We ran DFT (r2SCAN) on neptunium rhodium hydride (NpRh3H) [Pm-3m, #221] and found that its atomic volume is 13.5 Å³ per atom. We ran DFT-PBEsol on Sr2Au4ZnGaIn2 [C222] and found that its atomic volume is 22.7 Å³ per atom. When BBrCd2ClO3Rb [R3, #146] is calculated with DFT (r2SCAN), the atomic volume is 26.4 Å³ per atom. We ran DFT (LDA) on AlC2STi4 [P-6m2, #187] and found that its atomic volume is 12.6 Å³ per atom. When SiO2 (P3221) is measured, the volume is 12.56 Å³/atom (diffraction). When low quartz (silicon dioxide) is calculated with mBEEF, the atomic volume is 13.0 Å³ per atom. When GdMnO3 (Pnma) is measured, the volume is 11.59 Å³/atom (diffraction). When perovskite gadolinium manganite is calculated with DFT (r2SCAN), the atomic volume is 11.6 Å³ per atom. When the Nb-Rh-Al compound NbRh2Al3 [P4/mmm, #123] is calculated with r2SCAN+SOC, the atomic volume is 14.4 Å³ per atom. We ran DFT-PBEsol on the Hf-Rh compound HfRh5 [Cmmm, #65] and found that its atomic volume is 14.4 Å³ per atom. We ran r2SCAN+U on F12FeH3K4Na2 [P2, #3] and found that its atomic volume is 13.1 Å³ per atom. In experiments on NaIO4 (I41/a), the volume is 14.18 Å³/atom (diffraction). When scheelite-type sodium periodate is calculated with hybrid DFT (HSE06), the atomic volume is 14.4 Å³ per atom. As measured, AgCuO2 (P21/c) has a volume of 11.88 Å³/atom (diffraction). When silver copper oxide (AgCuO2) [P21/c, #14] is calculated with vdW-DF3-opt1, the atomic volume is 11.5 Å³ per atom. When rubidium lead molybdenum oxide (RbPbMoO5) [C2/c, #15] is calculated with DFT (r2SCAN), the atomic volume is 18.9 Å³ per atom. We ran DFT (r2SCAN) on the Mg-Zr-Pt compound Mg2ZrPt3 [P-3m1, #164] and found that its atomic volume is 16.8 Å³ per atom. We ran DFT (r2SCAN) on actinium silver iridium oxide (Ac2AgIrO8) [P-1, #2] and found that its atomic volume is 14.2 Å³ per atom. We ran r2SCAN+rVV10 on Cu2MgSiTe4 [I-42m, #121] and found that its atomic volume is 27.4 Å³ per atom. When HfV3Ga2C2 [P3m1] is calculated with r2SCAN+SOC, the atomic volume is 12.8 Å³ per atom. When hafnium titanium molybdenum silicide (HfTi4MoSi4) [P4/m, #83] (+1.2% uniaxial deformation along [110]) is calculated with DFT-PBEsol, the atomic volume is 15.1 Å³ per atom. We ran DFT (r2SCAN) on erbium palladium germanide (ErPd2Ge) [Pnma, #62] and found that its atomic volume is 17.8 Å³ per atom. We ran r2SCAN+rVV10 on Hg3In2SSe5 [R3, #146] and found that its atomic volume is 28.0 Å³ per atom. When titanium molybdenum carbide (Ti3Mo4C7) [R3, #146] is calculated with DFT (r2SCAN), the atomic volume is 10.2 Å³ per atom. When zirconium hafnium titanium oxide (Zr2HfTi3O2) [Imm2, #44] is calculated with DFT-PBEsol, the atomic volume is 15.1 Å³ per atom. We ran r2SCAN+U on lithium vanadium oxide (Li2V3O5) [P-1, #2] and found that its atomic volume is 9.0 Å³ per atom. When cesium vanadium arsenide (CsV2As2) [I4/mmm, #139] is calculated with DFT (r2SCAN), the atomic volume is 25.7 Å³ per atom. In the lab, RuO2 (P42/mnm) shows a volume of 10.45 Å³/atom (diffraction). We ran DFT (r2SCAN) on RuO2 [I4/m] and found that its atomic volume is 13.2 Å³ per atom.